Compound; Space group; Case; observed; Functional; Remark; Result
K2PdSe2; Immm; holes; -; r2SCAN + SOC; The undoped crystal's own electrons and holes change the coefficient by 10 μV/K or more up to 10¹⁹ per cm³ at 900 K, and the second set's often at heavier doping and lower temperature too. Those values, of which some even have their sign reversed, hang on the gap, and on giving electrons and holes the same relaxation time. r2SCAN usually makes a gap too narrow. HSE06 gives these bands a gap of 1.62 eV; "thermoelectric power at 600 K and a carrier density of 1e+18 cm⁻³ 800 μV K⁻¹; thermoelectric power at 600 K and a carrier density of 1e+19 cm⁻³ 604 μV K⁻¹; thermoelectric power at 600 K and a carrier density of 1e+20 cm⁻³ 406 μV K⁻¹; thermoelectric power at 600 K and a carrier density of 1e+21 cm⁻³ 209 μV K⁻¹"
tetragonal Au3SbSe4; I-42m; -; -; PBEsol; -; "DOS within ~0.2 eV of EF 0.436 states/eV per atom; Voigt–Reuss–Hill shear modulus 11.05 GPa; E_VRH 31.44 GPa; stiffness matrix element C11 76.99 GPa; stiffness matrix element C12 63.76 GPa; stiffness matrix element C13 63.41 GPa"
rhombohedral Zr4P3S; R-3m; hafnium at the zirconium position (Hf_Zr) (next to 6 P), 1 of 16 replaced; -; optPBE-vdW; doubtful: the cells may differ in a second way, such as a distortion that only some of them made, so their differences needn't come from the stated change; DOS within ~0.4 eV of EF 0.456 states/eV per atom
trigonal Ag2ScInO4; P-3m1; -; -; r2SCAN; -; formation energy -1.87 eV/atom
monoclinic Ag2HgGeTe2Se2; C2; -; -; r2SCAN+rVV10; -; calculated bandgap energy 0.23 eV
NaCN; R3m; -; -; HSE12; -; calculated bandgap energy 7.45 eV
(100) quadruple perovskite SrCu3Ru4O12 surface; -; 2 O termination above 2 O and 4 Ru; -; r2SCAN; -; E_vac − EF 4.87 eV
trigonal CaTi2CN2; P-3m1; -; -; r2SCAN; -; "calculated density 4.41 g/cm^3; energy relative to the most stable decomposition products 61 meV atom⁻¹; cohesive energy of the solid 6.15 eV/atom; N(EF) 0.10 per eV per atom"
orthorhombic ScPdGe; Pnma; -; -; r2SCAN; -; "Re(ε) at 633 nm 2.9; imaginary relative permittivity (2nk) at 633 nm 17"
trigonal ZnRhF6; P-31c; -; -; r2SCAN; -; magnetization M 0.00 Bohr magnetons per atom
trigonal WSi5C6; P3m1; -; -; HISS; -; lowest ω_opt(Γ) (< 0 if imaginary) 81.42 cm^-1
rhombohedral LaPdCuZn; R3m; -3.6% (11-20) biaxial strain, out-of-plane dimension fixed; -; r2SCAN; doubtful: two programs disagree under PBEsol; energy relative to the unstrained structure 30.87 meV atom⁻¹
rhombohedral LaGdS2; R-3m; -; -; r2SCAN; -; "unscreened Drude plasma energy 4.74 eV; energy of the lowest-lying plasmon 12.30 eV; −ε′/ε″ (633 nm) 1.6; αs (opaque sample) 35 %; visible light transmission (VLT) through a 10 nm film 71 %; interband ε2 averaged over 800–2500 nm 13"
B20 NiSi; P213; -2.4% uniaxial strain along [111]; NiSi (Pnma): highest zone-centre phonon = 398 cm⁻¹ (film, Raman scattering at room temperature); PET-OMat-S (machine-learned potential); without LO-TO splitting; top zone-centre optical mode 386 cm^-1
rhombohedral CuBiSe2; R3m; -; -; PBEsol; -; lowest ω_opt(Γ) (< 0 if imaginary) 50.72 cm^-1
rhombohedral carbon ditelluride (CTe2); R-3c; -; -; rVV10; -; formation energy 1.09 eV/atom
Sc3GaO6; R-3; at 600 K; -; r2SCAN; -; "phonon thermal conductivity 6.3 W/m-K; lattice thermal conductivity κ_pure of isotopically pure material 6.3 W/m-K; phonon thermal conductivity κph in grains of size 100 nm 4.8 W/m-K; lattice thermal diffusivity (D_lat) 1.9 mm²/s; volumetric specific heat at constant volume 3.37 MJ/(m³ K); anharmonic phonon linewidth as a percentage of phonon frequency (weighted by heat capacity) 3.6"
orthorhombic cesium permanganate (CsMnO4); Pnma; -; -; r2SCAN; -; energy separation ΔE to the next valence band 0.00 eV
orthorhombic KMg4(PO4)3; Pnnm; -; -; r2SCAN; -; effective mass of electrons 0.50 m0
tetragonal Ca2Mn2Si2C; I4/mmm; -; -; r2SCAN+rVV10; -; "manganese 3d occupation number per atom 5.6; centroid of the occupied Mn 3d PDOS (EF = 0) -3.42 eV; silicon 3p occupation number per atom 3.6; centroid of the occupied Si 3p PDOS (EF = 0) -2.76 eV; carbon 2p occupation number per atom 3.5; centroid of the occupied C 2p PDOS (EF = 0) -4.29 eV"
(110) orthorhombic Li2SrI4 surface; Cmmm; -; -; r2SCAN+rVV10; may be polar; surface formation energy 0.45 J/m²
rhombohedral ordered Ba0.5Sr0.5Te; R-3m; temperature: 600 K; -; r2SCAN+rVV10; -; "lattice thermal conductivity along the a axis 3.1 W/m-K; lattice thermal conductivity along the b axis 3.1 W/m-K; κL,c 3.2 W/m-K"
trigonal Zr3SnCN; P-3m1; -; -; r2SCAN; -; "average Bader volume of Zr 13.5 Å3; average Bader volume of Sn 27.8 Å3; average Bader volume of C 14.3 Å3; average Bader volume of N 13.0 Å3"
orthorhombic Te2SO7; Pmn2_1; terbium at the tellurium position (Tb_Te); -; r2SCAN+rVV10 with HSE06 band edges; -; "number of unpaired electrons outside 4f shells in charge state +2 1; number of unpaired electrons outside 4f shells in charge state +1 0.00; number of unpaired electrons outside 4f shells in charge state -1 0.00"
tetragonal GaAlTeO6; P4_2nm; temperature: 300 K; -; r2SCAN; -; "lattice thermal conductivity along the a axis within a single 100 nm grain 12 W/m-K; single-grain lattice thermal conductivity κl (b axis, 100 nm grain) 12 W/m-K; c-axis κph within one 100 nm crystallite 12 W/m-K"
trigonal NaYCu2P2; P-3m1; -; -; r2SCAN; -; "L* 73; a* value -4; CIELAB b* 15; chroma C* 15"
monoclinic Sr6TiRu2O12; C2/m; -; -; r2SCAN; -; effective mass of electrons 1.10 m0
triclinic C18H22N2O10; P-1; -; -; r2SCAN+rVV10 shifted to the HSE06 gap; -; "refractive index n (λ → ∞) 1.78; ε∞ 3.16; n(589 nm) 1.84; Δn (long-wavelength limit) 0.487; Δn(589 nm) 0.566; Abbe's number 15"
orthorhombic CsCdSbTe3; Cmcm; -; -; r2SCAN; -; average volume per atom 38.1 Å³ per atom
Rb2MoBrCl6; P1; -; -; r2SCAN+U+rVV10; -; saturation magnetisation μ_0M_s 0.037 T
orthorhombic Ta5Ru6Ge; Immm; -; -; r2SCAN; -; "reflectance at 450 nm 54 %; reflectance at 550 nm 54 %; reflectance at 633 nm 55 %; reflectance at 650 nm 55 %"
3R-zirconium dichloride; R3m; temperature: 600 K; -; r2SCAN+rVV10; -; "median group speed of heat-carrying modes in the direction of poorest heat conduction 1.6 km s⁻¹; median relaxation time τ of the heat carriers in the most thermally resistive direction 23 ps"